Computed values

Fe1 Pd3 Pt12 (No. 123) was studied in r2SCAN meta-GGA, where its shortest Fe–Pt distance equals 2.72 Å, its nearest-neighbour Pt–Pt distance equals 2.72 Å and its shortest Pd–Pt distance equals 2.77 Å. CaBi2Cu2O4Te2 (I4/mmm) was studied in r2SCAN+rVV10, where its real permittivity ε′ at 633 nm equals 2.3 and its imaginary permittivity ε″ at 633 nm equals 1.7. Within r2SCAN+rVV10, S2 Tl1 Tm1 (No. 166) is found to have a per-axis rms displacement of Tl atoms from equilibrium at 0 K of 0.045 Å, a per-axis rms displacement of Tm atoms from equilibrium at 0 K of 0.034 Å and a per-axis rms displacement of S atoms from equilibrium at 0 K of 0.051 Å. Within SevenNet-l3i5 (machine-learned potential), ordered Ga0.4Al0.6As (No. 8) is found to have a cell volume per atom of 23.7 Å³ per atom. The Ga 2p3/2 level in hexagonal GaTe was studied in HSE06 hybrid DFT, where its EB measured from E_VBM equals 1114.41 eV. Within r2SCAN+rVV10 shifted to the HSE06 gap, Bi1 Se4 Tb1 Tl2 (No. 10) is found to have a real part of the refractive index at 589 nm with the electric field 8° off the a axis of 3.95, a refractive index (589 nm, nearly ⊥ ab plane) of 4.17 and a b-axis refractive index at 589 nm of 4.17. Li on Cd's site in CdBe2Se3 (Fdd2) was studied in r2SCAN with HSE06 band edges (remark: further charges may be stable), where its zero-phonon transition energy for electron capture by the q = 0 defect equals 3.02 eV, its E_rel (e⁻ capture at q = 0) equals 0.50 eV, its average phonon energy for electron capture in charge state 0 equals 37 meV, its S (Huang–Rhys, lower bound) for e⁻ capture at q = 0 equals 13.3, its classical energy barrier to non-radiative electron capture by the defect in charge state 0 equals 3.21 eV and its PL band maximum ħω_max for radiative capture of a CBM electron in charge state 0 equals 2.53 eV. F5 Pd1 Rb3 (No. 127) was studied in r2SCAN shifted to the HSE06 gap, where its refractive index for 589 nm light polarised normal to the c axis equals 1.52 and its index of refraction for c-polarized light (589 nm) equals 1.54. Hf6CoZn5 (Immm) was studied in r2SCAN meta-GGA, where its absolute local spin moment on Co including SOC equals 1.72 μB. Within r2SCAN shifted to the HSE06 gap, F6 Nb1 Zn1 (No. 2) is found to have a 589 nm refractive index along an indicatrix axis inclined at 36° to b of 1.57, a refractive index at 589 nm at 25° to the c axis of 1.59 and a real part of the refractive index at 589 nm with the electric field 21° off the a axis of 1.61. Au1 In1 S2 (No. 166) was studied in MACE-MPA-0 (machine-learned potential), where its ΔEf equals -0.38 eV/atom. Within r2SCAN meta-GGA, Ba2 Ir1 O6 Zr1 (No. 225) is found to have a G of 88.2 GPa, a Young's modulus E of 227 GPa, a Poisson's ratio ν of 0.29, a ρ_calc of 7.87 g/cm³, an inverse volume compressibility of 179 GPa and a universal anisotropic index of 0.12. Within r2SCAN meta-GGA, Ga15 Ni1 O48 Si16 (No. 157) is found to have a cell volume per atom of 11.4 Å³ per atom. PdPtSi2 (P4mm) was studied in HSE06 hybrid DFT, where its ΔEf equals -0.67 eV/atom. Within r2SCAN meta-GGA, NiPt3 (R-3m) is found to have a ΔEf of -0.10 eV/atom. Cu1 La1 O1 Se1 (No. 129) was studied in BLYP, where its computed energy band gap equals 1.32 eV. As measured, it has a band gap of 2.8 eV (powder, diffuse reflectance absorption edge).